First-principles data

Task: estimate the HSE result for RbCaMnCl6 in C2.
Answer: calculated E_g^dir 1.96 eV

Q: What does HSE give for Rb2MnHf2Se6 in C2/m?
A: The calculated E_g^dir is 2.07 eV and the calculated band-gap energy (incl. SOC) is 2.05 eV.

Q: What does HSE give for CsLiHgTe2 in I-4m2?
A: The calculated E_g^dir is 1.50 eV, the calculated band-gap energy (incl. SOC) is 1.24 eV and the calculated lowest direct bandgap including spin-orbit interaction is 1.24 eV.

As measured, Zn2Te3O8 (C2/c) has a band gap of 3.75 eV (single crystal, optical absorption).
Task: estimate the HSE result for Zn2Te3O8 in C2/c.
Answer: calculated E_g^dir 4.83 eV, calculated band-gap energy (incl. SOC) 4.80 eV, density 5.41 g/cm³ and ΔE vs. competing phases -12 meV per atom